{"compound": "Ta₂Mn₄O₉", "space_group": "No. 165", "system": "double counting: following, kelvin: 600", "method": "PBEsol+DMFT at 600 K, paramagnetic", "paramagnetic DFT+DMFT gap [eV]": 3.4, "largest long-lived local moment of the paramagnet along a single axis from dynamical mean-field theory [μ_B]": 4.8, "largest DMFT instantaneous on-site magnetic moment (z component) [μ_B]": 4.85, "observed": "Ta2Mn4O9 (P-3c1): band gap 3.5 eV (powder, UV-vis diffuse reflectance)"}
{"compound": "Al₂LiSbN₄", "space_group": "No. 7", "method": "r²SCAN+rVV10", "theoretical energy gap [eV]": 2.6}
{"compound": "half-Heusler PdScSb", "system": "at 1.5 GPa", "method": "DFT (PBEsol)", "minimum optical phonon frequency ω_min at the Γ point (imaginary modes negative) [cm^-1]": 177.6, "orientation-averaged phonon thermal conductivity at 300 K [W/(m K)]": 15.15, "mean κ_lat of the monoisotopic crystal at T = 300 K [W/(m K)]": 15.56}
{"compound": "NbS₂Cl₂", "space_group": "No. 12", "system": "temperature: 300", "method": "Boltzmann equation in r²SCAN+rVV10", "mean κ_lat at T = 300 K obtained by solving the phonon Boltzmann equation with r2SCAN force constants [W/(m K)]": 7.25}